| Formula | Space group | Case | experiment | Functional | Remark | Result |
|---|---|---|---|---|---|---|
| Cs2AuH5 | I4mm | -2% biaxial strain in the (001) plane | - | DFT (r2SCAN) | - | mean electron effective mass 0.72 m_e |
| UBr3F | C2/m | - | - | r²SCAN+D4 | - | barrier to sliding 3.10 meV/Å²; barrier to sliding, at the harder gap if there are two 3.10 meV/Å² |
| RuAl2 | I4/mmm | -0.75% uniaxial strain along [110] | - | DFT (r2SCAN) | - | lowest optical phonon at the zone centre (negative if imaginary) 258.4 cm⁻¹ |
| Cs3NiO2 | P42/mnm | - | - | LDA+SOC | - | net magnetic moment 0.2 μB/atom |
| magnesium lanthanum indium silicide Mg2LaInSi | I4mm | - | - | optB88-vdW | - | volume 24 Å³/atom |
| yttrium scandium iridium silicide Y3Sc3IrSi2 | P-62m | - | - | DFT (r2SCAN) | - | volume 23 Å³/atom |
| Rb2TiTeO6 | R3 | at 300 K | - | DFT (r2SCAN) | - | lattice thermal conductivity (a) 3.8 W/(m K); lattice thermal conductivity (b) 3.8 W/(m K); lattice thermal conductivity (c) 1.7 W/(m K) |
| potassium yttrium telluride KYTe2 | R-3m | - | - | r²SCAN+rVV10 | - | field gradient Vzz (K) -0.86 ×10²¹ V/m²; field gradient's asymmetry (K) 0.00; quadrupole coupling size (K) 1.26 MHz; highest NQR line (K) 0.630 MHz; field gradient Vzz (Y) 0.042 ×10²¹ V/m²; field gradient's asymmetry (Y) 0.00 |
| SrCaCo(PO4)2 | P-1 | (0 1 0)-oriented surface, outermost layer O, subsurface O (out of PO), a half layer of O, P (out of PO) and Co, from the bulk band edges | - | r²SCAN+U | - | surface ionization energy 6.9 eV |
| C7H6CdN4S2 | P21/c | - | - | r²SCAN+rVV10 | - | mean Bader charge (Cd) 1.26 e; mean Bader charge (C) 0.47 e; mean Bader charge (N) -1.36 e; mean Bader charge (H) 0.09 e; mean Bader charge (S) 0.17 e |
| rock-salt BaSe | Fm-3m | - | - | the study of doping limits (r²SCAN+rVV10, against HSE06's band edges) | - | n-type doping limit below the conduction-band bottom -1.53 eV; p-type doping limit above the valence-band top -0.43 eV |
| In8Bi intermetallic | I4/mmm | - | - | DFT (r2SCAN) | - | colour CIELAB (L*) 95; colour CIELAB (a*) 0.00; colour CIELAB (b*) 0.00; colour CIELAB (C*) 0.00 |
| strontium gallium sulfide Sr3Ga2S6 | C2/c | - | - | r²SCAN shifted to the HSE06 gap | - | refractive index at long wavelengths 2.17; electronic permittivity 4.73; refractive index at 589 nm 2.25; birefringence at long wavelengths 0.065; birefringence at 589 nm 0.073; Abbe number 21 |
| Sc8ZnGa2 intermetallic | C2/m | - | - | DFT (r2SCAN) | - | largest spin moment within a sphere 0.25 μB |
| Nb2Zn2Al intermetallic | Cmmm | - | - | DFT (r2SCAN) | - | quadrupole coupling size (Zn) 13.2 MHz; highest NQR line (Zn) 3.82 MHz; field gradient Vzz (Al) -2.33 ×10²¹ V/m²; field gradient's asymmetry (Al) 0.34; quadrupole coupling size (Al) 8.25 MHz; highest NQR line (Al) 2.42 MHz |
| amorphous La58Sr42 oxide | - | - | - | r²SCAN+rVV10 | a learned potential made the glass; this method failed its lab check; its conductivities tend to be low | Allen-Feldman thermal conductivity at 300 K 0.700 W/(m K); thermal diffusivity at 300 K 0.357 mm²/s |
| SrSbS2F | P-1 | S antisite on the F site, on the 2i (0.0, 0.25, 1.0) site | - | r²SCAN+rVV10 with HSE06 band edges | further charges may be stable | emission width at 300 K (hole capture at charge -1) 0.37 eV |
| copper chromium fluoride CuCrF8 | P-1 | - | - | r²SCAN+U+rVV10 | - | shear modulus 17 GPa; Young's modulus 42 GPa |
| YPd7 | Fm-3m | - | - | DFT (r2SCAN) | - | interband ε2 (3 eV) 10; interband ε2 (5 eV) 9.0 |
| Zn5TeSe4 | R3m | - | - | DFT (r2SCAN) | - | largest shear thickness coupling k2 0.1 %; largest clamped film e31f 0.05 C/m²; largest harvesting figure 0 GPa |
| hafnium molybdenum phosphide HfMoP | P-62m | - | - | DFT (r2SCAN) | - | electron phonon coupling lambda 0.27; three lowest branches share of lambda 16 %; superconducting temperature 0.00 K; superconducting temperature anisotropic 0.00 K; Sommerfeld coefficient with phonon enhancement 2.9 mJ/(K² mol of formula units); states of both spins at Fermi level 0.33 per eV per atom |
| TlH5P2O8 | C2/c | - | - | DFT (r2SCAN) | - | electrons per atom (filled shells, Tl 6s) 2.0; band centre from the valence band top (filled shells, Tl 6s) -1.76 eV; electrons per atom (filled shells, Tl 6p) 0.4; band centre from the valence band top (filled shells, Tl 6p) -2.75 eV; electrons per atom (filled shells, H 1s) 0.4; band centre from the valence band top (filled shells, H 1s) -7.31 eV |
| ordered CuAlSe0.5S1.5 | C2 | T = 600 K | - | DFT (r2SCAN) | - | cubic forces at classical thermal displacements percent of harmonic 27; four phonon percent of heat carrying phonons scattering 22; tunnelling percent of conductivity 7 |
| Zr3S4Te2 | P-3m1 | 1.5 GPa | - | rVV10 | - | volume 25 Å³/atom |
| TaAlSi | P3212 | - | - | rSCAN | - | volume 15 Å³/atom |
| InGaAs (In content 56.25%)/In0.375Al0.25Ga0.375As heterojunction grown on InP(001) | - | - | - | HSE06 + spin-orbit coupling | - | electron barrier from the first layer into the second 0.298 eV; hole barrier from the first layer into the second 0.0984 eV; calculated first layer's gap 0.601 eV; calculated second layer's gap 0.997 eV |
| wolframite-type MgMoO4 | - | - | MgMoO4 (C2/m): band gap = 4.97 eV (single crystal, optical absorption edge), optical gap = 4.97 eV (the energy at which the edge's Urbach tails converge, from 100 to 500 K, by optical absorption, on a single crystal) | hybrid DFT (HSE06) | - | calculated least direct gap 3.95 eV; calculated band gap with spin-orbit coupling 3.95 eV |
| LuOBr | P4/nmm | T = 600 K | - | r²SCAN+rVV10 | - | lattice thermal conductivity 2.7 W/(m K); isotopically pure lattice thermal conductivity 2.7 W/(m K); lattice thermal conductivity in 100 nm grains 2.4 W/(m K); lattice thermal diffusivity 1.3 mm²/s; isochoric heat capacity 2.05 MJ/(m³ K); heat capacity weighted anharmonic linewidth percent of frequency 4.2 |
| Y5PSe4 | I4/mmm | - | - | DFT (r2SCAN) | - | daylight through a 10 nm film 72 %; width of hyperbolic range 0.16 eV; mean interband ε2 from 800 to 2500 nm 9.9 |
| barium rhodium niobium oxide Ba2RhNbO6 | P63/mmc | - | - | DFT (r2SCAN) | - | volume 14 Å³/atom |
| CeHO | R-3m | - | - | DFT (r2SCAN) | - | mean Bader charge (Ce) 2.03 e; mean Bader charge (O) -1.35 e; mean Bader charge (H) -0.68 e |
| chromium sulfide Cr2S3 | P-3 | - | Cr2S3 (rhombohedral, R-3): Curie-Weiss temperature = -610 K (fitted over 245-940 K) | DFT (r2SCAN) | - | Curie Weiss temperature -93 K |